{"formula": "monoclinic Cu₁₁In₉", "sg": "P2/m, monoclinic", "xc": "r2SCAN", "mass density [g/cc]": 8.65, "ΔE vs. competing phases [meV per atom]": 9, "cohesive energy of the solid [eV per atom]": 3.27, "N(E_F) [per eV per atom]": 0.22, "experiment": "Cu11In9 (CuAl type, C2/m): density 8.61 g/cm³ (single crystal, X-ray density, X-ray diffraction)"}
{"formula": "C9H14N2O2", "sg": "P-1", "xc": "r2SCAN+rVV10", "effective mass of electrons at an angle of 2° to the crystallographic a axis [m₀]": 5.8}
{"formula": "tetragonal Ca₂MgAl", "sg": "P4/mmm, tetragonal", "xc": "r2SCAN", "energy width ΔE of the hyperbolic window [eV]": 0.00, "average interband dielectric loss factor ε″ over the 800–2500 nm band": 33}
{"formula": "monoclinic C₁₆H₁₄CaN₂O₄", "sg": "C2/c, monoclinic", "xc": "r2SCAN+rVV10", "valence-band separation E_v1 − E_v2 [eV]": 0.21}
{"formula": "monoclinic potassium dibromotetranitroplatinate(IV)", "sg": "P2₁/c, monoclinic", "xc": "r2SCAN", "√⟨u_a²⟩ of K at 298 K [angstrom]": 0.144, "u_rms(K) along b at 298 K [angstrom]": 0.166, "u_rms of K along c at 298 K [angstrom]": 0.155, "√⟨u_a²⟩ of Pt at 298 K [angstrom]": 0.108, "u_rms(Pt) along b at 298 K [angstrom]": 0.112, "u_rms of Pt along c at 298 K [angstrom]": 0.109}
{"formula": "rhombohedral Bi₂MgFeO₆", "sg": "R3, rhombohedral", "xc": "r2SCAN+U", "hull distance [meV per atom]": 78, "mass density [g/cc]": 7.85, "formation enthalpy with spin-orbit coupling [eV per atom]": -1.580}
{"formula": "Sc8Ge3SeS4", "sg": "R-3m", "xc": "r2SCAN", "modulus of elasticity in shear [GPa]": 60.6, "Young modulus [GPa]": 148, "ν": 0.22, "mass density [g/cc]": 4.21, "K [GPa]": 88.9, "universal anisotropy index A^U": 0.32}
{"formula": "trigonal GaAlBP₃", "sg": "P3m1, trigonal", "xc": "r2SCAN", "lattice parameter a [angstrom]": 3.646, "cell length c [angstrom]": 9.096, "mass density [g/cc]": 3.178, "avg. NN distance r_NN [angstrom]": 2.170, "minimum first-shell distance around P [angstrom]": 1.974, "longest P bond length in the first coordination shell [angstrom]": 2.345}
{"formula": "monoclinic MoNi₂Pt₂", "sg": "C2/m, monoclinic", "xc": "r2SCAN", "modulus of elasticity in shear [GPa]": 104, "Young modulus [GPa]": 275, "ν": 0.33, "mass density [g/cc]": 15, "K [GPa]": 265, "universal anisotropy index A^U": 0.87}
{"formula": "glassy N₀.₅₇₁₄Si₀.₄₂₈₆", "case": "magnesium on the silicon site", "xc": "HSE06", "remark": "this method missed its lab check in oxides; a learned potential made the glass", "standard deviation of the vertical -1 → -2 trap level above the valence band edge, taken over sites [eV]": 0.55}
{"formula": "monoclinic Ca₃Mg₇In₄", "sg": "C2/m, monoclinic", "xc": "r2SCAN", "modulus of elasticity in shear [GPa]": 21.2, "Young modulus [GPa]": 53.6, "ν": 0.27, "mass density [g/cc]": 3.42, "K [GPa]": 37.7, "universal anisotropy index A^U": 1.6}
{"formula": "Hf3Ge2", "sg": "P4/mbm", "case": "(110) surface, ending in Hf over 2 Hf and, on the other side, ending in Ge over Hf2Ge2", "xc": "r2SCAN", "average surface energy [J/m²]": 2.23, "half the trace of the mean surface stress tensor (tensile positive) [N/m]": 2.2}
{"formula": "orthorhombic CsCdPuTe₃", "sg": "Cmcm, orthorhombic", "xc": "r2SCAN+rVV10", "atomic volume [Å3/atom]": 37.9}
{"formula": "monoclinic Ti₂Te", "sg": "C2/m, monoclinic", "xc": "HSE06", "largest unsigned sphere-projected magnetic moment among titanium sites [μB]": 0.99}
{"formula": "Rb5Ce2Br12", "sg": "C2/m", "xc": "r2SCAN+U", "formation energy from the elements [eV per atom]": -1.96}
{"formula": "trigonal SnHgS₂", "sg": "P3m1, trigonal", "case": "+1% [112̄0] uniaxial strain", "xc": "r2SCAN", "remark": "doubtful: it relaxed to a cell whose proportions differ from the given one's by over 8%", "E(ε) − E(0) [meV per atom]": 0.619, "applied uniaxial stress (σ > 0 for tension) [GPa]": 0.718}
{"formula": "rhombohedral BiCr₃(BO₃)₄", "sg": "R32, rhombohedral", "xc": "r2SCAN+U", "vib. free energy (50 K) [meV per atom]": 101, "vib. free energy (100 K) [meV per atom]": 100, "vib. free energy (200 K) [meV per atom]": 94, "vib. free energy (298 K) [meV per atom]": 83, "vib. free energy (600 K) [meV per atom]": 18, "vib. free energy (1000 K) [meV per atom]": -118}
{"formula": "orthorhombic CaPtCu", "sg": "Pnma, orthorhombic", "case": "(210) slab", "xc": "r2SCAN+rVV10", "γ_surf [J/m²]": 1.23}
{"formula": "monoclinic ZnIn₂SeS₃", "sg": "P2/m, monoclinic", "xc": "r2SCAN+rVV10", "K [GPa]": 40.9}
{"formula": "triclinic CaNbO₄", "sg": "P1̄, triclinic", "case": "(100) slab, top layer O, then O and Ca", "xc": "r2SCAN", "γ_surf [J/m²]": 0.92}
{"formula": "monoclinic Zr₁₅RhSi₁₆", "sg": "C2, monoclinic", "case": "dilute Rh solute", "xc": "r2SCAN", "remark": "with the Rh on Si", "enthalpy of solution of the dopant [eV]": -0.64, "dopant solution energy at the solubility limit [eV]": 0.88, "volume change per dopant atom [Å³]": 5.6, "solute-vacancy binding energy [eV]": -0.48}
{"formula": "orthorhombic Ca₂ZnHfS₅", "sg": "Cmc2₁, orthorhombic", "xc": "r2SCAN", "electric field gradient (EFG) V_zz at zinc nuclei [×10²¹ V/m²]": 6.74, "Zn-site field-gradient asymmetry parameter": 0.60, "magnitude of the Zn quadrupole coupling constant [MHz]": 19.9, "highest NQR transition frequency for Zn [MHz]": 5.62, "electric field gradient (EFG) V_zz at hafnium nuclei [×10²¹ V/m²]": -9.15, "Hf-site field-gradient asymmetry parameter": 0.57}
{"formula": "hexagonal Ti₃Ir₂Sn₃", "sg": "P6̄2m, hexagonal", "xc": "r2SCAN", "lattice parameter a [angstrom]": 7.421, "cell length c [angstrom]": 2.988}
{"formula": "tetradymite-type Sb₂Te₂Se", "xc": "r2SCANh", "calculated bandgap [eV]": 0.68, "experiment": "band gap 0.34 eV (296 K, optical transmission)"}
{"formula": "orthorhombic Hf₃Ti₃Al₂", "sg": "Pmmm, orthorhombic", "xc": "r2SCAN", "density of electronic states at ε_F [per eV per atom]": 0.86}
{"formula": "Ti2Pd4Zn3", "sg": "C2/m", "xc": "r2SCAN", "ρλ product along the least favorable axis [×10⁻¹⁶ Ω m²]": 36.8}
{"formula": "orthorhombic NiFeO(PO₄)", "sg": "Pnma, orthorhombic", "xc": "r2SCAN+U", "electron m* (∥ b) [m₀]": 5.8}
{"formula": "trigonal platinum(IV) selenide", "sg": "P3̄m1, trigonal", "xc": "r2SCAN", "net spin moment [μB per atom]": 0.00}
{"formula": "monoclinic GdMoO₄F", "sg": "P2₁/c, monoclinic", "case": "at 300 kelvin", "xc": "r2SCAN", "κ_L,a [W m-1 K-1]": 2.1, "lattice thermal conductivity along [010] [W m-1 K-1]": 1.8, "κ_lat (c axis) [W m-1 K-1]": 2.4}
{"formula": "trigonal CaBiRuO₆", "sg": "P3̄1c, trigonal", "case": "at 600 kelvin", "xc": "r2SCAN", "cubic-to-harmonic force ratio in percent at classical thermal displacements": 21, "percent of heat-carrying phonon scattering due to four-phonon processes": 8, "coherence contribution to lattice thermal conductivity in percent": 13}
{"formula": "orthorhombic Cu₂NiGeS₄", "sg": "Fmm2, orthorhombic", "xc": "PBEsol+DMFT", "largest persistent d-electron local moment in the paramagnet [μB]": 0.522, "maximum equal-time d-shell moment [μB]": 1.078, "m*/m_band": 1.656}
{"formula": "orthorhombic plumbous oxide", "sg": "P2₁2₁2₁, orthorhombic", "xc": "r2SCAN", "hull distance [meV per atom]": 75, "cohesive energy of the solid [eV per atom]": 4.00, "mass density [g/cc]": 9.36, "formation enthalpy with spin-orbit coupling [eV per atom]": -1.057, "experiment": "PbO (phase not stated): cohesive energy 661.5 kJ/mol (standard enthalpy of atomisation at 298 K), density 9.53 g/cm³ (specific gravity; yellow lead oxide, sold as litharge), formation enthalpy -52.1 kcal/mol (298 K)"}